First-principles data

Task: estimate the r2SCAN meta-GGA result for ordered Sr0.25Ca0.75Ag (Pmm2).
Answer: bulk modulus 36 GPa

Task: estimate the r2SCAN meta-GGA result for SrMgSi2 (Pnma).
Answer: energy of formation -0.41 eV per atom

Task: estimate the r2SCANh result for matlockite-type SrClF (P4/nmm).
Answer: isotropic shear modulus 28.0 GPa, isotropic Young's modulus 71.7 GPa, isotropic Poisson's ratio 0.281, elastic constant C11 95.8 GPa, elastic constant C12 28.6 GPa and elastic constant C13 42.0 GPa
In the lab, it shows a C11 of 93.8 GPa (ultrasonic and Brillouin scattering) and a C12 of 29.6 GPa (ultrasonic and Brillouin scattering).

Task: estimate the r2SCAN+U result for MgMn4Ta4Nb4O24 (P2).
Answer: distance to the next valence band of its spin 0.02 eV

Q: What does r2SCAN meta-GGA give for AcNiC2 (Amm2)?
A: The net moment is 0.00 μB per atom.

Task: estimate the r2SCAN meta-GGA result for La3Cu4Au2 (C2/m).
Answer: interband ε2 (3 eV) 8.9 and interband ε2 (5 eV) 5.0

Task: estimate the r2SCAN+rVV10 result for C14H16N2S2 (P21/c).
Answer: energy above hull 200 meV/atom, cohesive energy 4.74 eV/atom and density 1.44 g/cm³

Q: What does r2SCAN+D3(BJ)-ATM give for LuCuOTe (P4/nmm)?
A: The lowest optical phonon at the zone centre (negative if imaginary) is 50.25 cm⁻¹, the mean electronic relative permittivity is 8.263, the long-wavelength refractive index (mean over directions) is 2.874 and the birefringence (extraordinary less ordinary index) is -0.183.

Task: estimate the r2SCAN+U shifted to the HSE06 gap result for YbFeF6 (R-3).
Answer: onset of direct absorption at 1 per μm 5.96 eV, calculated onset above band gap 0.72 eV, onset of direct absorption at 10 per μm 7.43 eV, direct absorption at 589 nm 0.00 per μm and efficiency of an ideal solar cell 0.5 μm thick by direct absorption 0.0 %

Q: What does HSE06 + spin-orbit coupling give for Li2MgPb (Fm-3m)?
A: The undoped conductivity over relaxation time (300 K) is 490 ×10¹⁸ per Ω m s, the undoped conductivity over relaxation time (600 K) is 490 ×10¹⁸ per Ω m s and the undoped conductivity over relaxation time (900 K) is 490 ×10¹⁸ per Ω m s.

Q: What does B3LYP give for K2NiF4-type Ba2ZrO4 (at 9 gigapascals)?
A: The calculated smallest direct gap is 5.220 eV.

Task: estimate the HSE06 hybrid DFT result for Al2Se2Te (I41md).
Answer: mean electron mass 0.41 electron masses

Q: What does r2SCAN+SOC give for cubic antiperovskite Ca3AuN (+2.4% [001] uniaxial strain)?
A: The volume is 22.4 Å³ per atom.
Experimentally, unstrained Ca3AuN (Pm-3m) has a volume of 22.42 Å³/atom (diffraction).

Q: What does MACE-MPA-0 (machine-learned potential) give for Ag2CuRu (P4mm)?
A: The lowest optical phonon at the zone centre (negative if imaginary) is 77.63 cm⁻¹.

Q: What does r2SCAN+U give for Sr2LaCu3O6 (P4/mmm)?
A: The energy of formation is -2.15 eV per atom.

Task: estimate the HISS result for MgAuZn2 (I4/mmm).
Answer: density of states within about 0.4 eV of the Fermi level 0.188 states/eV per atom

Task: estimate the r2SCAN meta-GGA result for MgAlSn (I4/mmm).
Answer: shear modulus 18 GPa and Young's modulus 48 GPa

Task: estimate the r2SCAN meta-GGA result for ZrVSi (P4/nmm).
Answer: mean interband ε2 from 800 to 2500 nm 34

Task: estimate the r2SCAN+rVV10 result for Fd-3m Si(111) on I23 Bi12GeO20(110).
Answer: shortest distance across 1.64 Å

Task: estimate the r2SCAN with HSE06's shift result for amorphous Sb15Si14Se71 (remark: a learned potential made the glass; this method failed a lab check: Tauc gap, between like materials).
Answer: calculated Tauc gap 1.693 eV

Q: What does r2SCAN meta-GGA give for Na2AgPbF6 (R3)?
A: The interband ε2 (3 eV) is 0.03 and the interband ε2 (5 eV) is 1.9.

Task: estimate the r2SCAN meta-GGA result for YNb4S8 (P63/mmc).
Answer: states at the Fermi level per eV per atom of its element (Y 4d) 0.11, states at the Fermi level per eV per atom of its element (Nb 4d) 0.76 and states at the Fermi level per eV per atom of its element (S 3p) 0.079

Task: estimate the r2SCAN meta-GGA result for Y4NiGa12 (Im-3m).
Answer: shear modulus 58.0 GPa, Young's modulus 142 GPa, Poisson ratio 0.22, density 6.70 g/cm³, hydrostatic bulk modulus 84.7 GPa and universal anisotropy index 0.01

Q: What does r2SCAN+U give for Ba(VO)2(PO4)2 (P21/c)?
A: The electron density of states mass is 11 m_e, the effective density of conduction states at 300 K is 9.3e+20 per cm³, the distance to the next conduction band of its spin is 0.00 eV, the hole density of states mass is 20 m_e, the effective density of valence states at 300 K is 2.2e+21 per cm³ and the distance to the next valence band of its spin is 0.00 eV.